Computed values

Sc2In2N (R-3m)
functional: r2SCAN
SC gap: 0.12 meV
relative width of the superconducting gap distribution: 98 %
λ$_L$: 47 nm
coherence length in the superconducting state: 670 nm
renormalized Sommerfeld coefficient γ$_0$(1 + λ$_{ep}$): 9.8 mJ/(K² mol of formula units)
Fermi-level density of states g(E$_F$) summed over spin: 0.57 per eV per atom

InSb3STe5 (Cm)
functional: optB88-vdW
average volume per atom: 33 Å³/atom

zircon-type scandium orthovanadate(100) surface
functional: HSE06, as a correction to r2SCAN
surface electron affinity χ calculated with HSE06: 4.66 eV
surface HSE06 ionisation potential (IP): 8.82 eV

CaFe$_4$O$_6$ (Cmcm)
functional: r2SCAN+rVV10
average volume per atom: 10 Å³/atom
experiment: volume 10.61 Å³/atom (diffraction)

Ba$_4$As$_2$Se (Fd$\bar{3}$m)
functional: r2SCAN+rVV10
bandgap pressure coefficient α$_P$: -8.0 meV/GPa
theoretical volume deformation potential of the band gap a$_V$: 0.22 eV
theoretical change in the smallest direct energy gap per unit volumetric strain: 0.22 eV
B: 27.7 GPa

Cd4TeSe3 (P-43m), In on Cd's site, in the growth that favours it most
functional: r2SCAN+rVV10 with HSE06 band edges
remark: further charges may be stable
midgap formation energy: -0.38 eV

La$_3$NbO$_7$ (Pnma)
functional: r2SCAN
La phonon band center: 134 1/cm
Nb phonon band center: 247 1/cm
O phonon band center: 371 1/cm

C$_{16}$H$_{30}$Si$_2$ (P$\bar{1}$), at 1 GPa
functional: sX-LDA
theoretical bandgap energy: 4.3 eV

InAsO$_4$ (indium orthoarsenate) (Cmmm)
functional: LDA
Hill-averaged shear modulus G$_H$: 80.92 GPa
VRH Young's modulus: 213.0 GPa
ν (Hill average): 0.316
polycrystalline longitudinal sound velocity: 6.853 km s⁻¹
polycrystalline transverse sound velocity: 3.554 km s⁻¹
elastic-constant Debye temperature T$_D$: 533.2 K

TaTi3Mo4 (Pmmm)
functional: PET-OMat-S (machine-learned potential)
incompressibility: 179 GPa

Rh4Sn3Ge (Pm)
functional: r2SCAN
Ge 4s PDOS per atom integrated over occupied states: 1.4
occupied Ge 4s band centre relative to E$_F$: -8.87 eV
Ge 4p PDOS per atom integrated over occupied states: 2.5
occupied Ge 4p band centre relative to E$_F$: -3.50 eV

SrCu2O3 (Cmmm), double counting: following, bands: pbesol, kelvin: 600
functional: PBEsol+DMFT at 600 K with no U on the anions
magnetic-ion PDOS normalized to the total DOS at the poorer DMFT gap edge (0 when the gap is absent or determined by a wide band): 0.00 %

VFeNiRh (Pmmm)
functional: r2SCAN
EFG V$_{zz}$ (Ni): 1.77 ×10²¹ V/m²
Ni-site field-gradient asymmetry parameter: 0.76
Ni quadrupolar coupling constant C$_Q$ (absolute value): 6.92 MHz
max. NQR freq. (Ni): 3.78 MHz
EFG V$_{zz}$ (Rh): -5.35 ×10²¹ V/m²
Rh-site field-gradient asymmetry parameter: 0.12

alluaudite-type AgNi$_3$(HPO$_4$)$_2$(PO$_4$)
functional: r2SCAN+U
electron eff. mass (8° off the (100) normal): 12 m0

double perovskite Ca$_2$ScOsO$_6$
functional: r2SCAN
magnetization M: 0.0 μB per atom

monoclinic zirconium(IV) oxide (P2$_1$/c), calcium substituting for zirconium next to yttrium substituting for zirconium
functional: r2SCAN
remark: the host may rearrange around Ca_Zr–Y_Zr(-1)
metastable trap level E$_t$ − E$_v$ (2−/−): 1.22 eV

kyanite (Al$_2$SiO$_5$)
functional: r2SCAN
conduction-band effective mass at 36° from the a axis: 0.42 m0
conduction-band effective mass at 36° from the c axis: 0.42 m0
effective electron mass at 6° to the b* axis: 0.43 m0

LaTiSi$_3$ (P6$_3$/mmc)
functional: r2SCAN
G: 77.0 GPa
elastic modulus (E): 186 GPa
Poisson's ratio: 0.20
density ρ: 4.66 g/cm^3
B: 104 GPa
A^U: 0.07

SrMgAu$_2$Al$_2$ (P$\bar{3}$m1)
functional: r2SCAN
incompressibility: 70 GPa

hexagonal TaB$_2$(0001) on rhombohedral Al$_2$O$_3$(0001)
functional: r2SCAN+rVV10
shortest interatomic distance across the interface: 2.61 Å
interface dipole potential: 1.34 eV

K5Ti4O6F9 (P-3m1)
functional: derived from HSE06, and from the study of self-trapping (r2SCAN, with the carrier's self-interaction removed), with any spin-orbit correction
theoretical electron polaron level relative to the valence band maximum, with any spin-orbit correction to E$_g$: 2.93 eV

AgZrF$_5$ (Immm), holes in the valence band
functional: HSE06+SOC
thermoelectric power (TEP) at 600 K with doping of 1e+18 per cubic centimetre: 805 μV/K
thermoelectric power (TEP) at 600 K with doping of 1e+19 per cubic centimetre: 606 μV/K
thermoelectric power (TEP) at 600 K with doping of 1e+20 per cubic centimetre: 408 μV/K
thermoelectric power (TEP) at 600 K with doping of 1e+21 per cubic centimetre: 208 μV/K

Ti$_6$O$_2$N(10$\bar{1}$1) surface (P$\bar{3}$1m), Ti-terminated, with Ti beneath and, on the other side, Ti-terminated, with O, Ti and N beneath
functional: r2SCAN
γ$_{avg}$: 2.17 J/m²
azimuthally averaged mean surface stress (tensile > 0): 1.2 N/m

Fm-3m ScB12(110) on R-3 ZnPtF6(01-12)
functional: r2SCAN+rVV10
remark: this method failed a lab check: work of separation
work of separation (WoS): 2.58 J/m²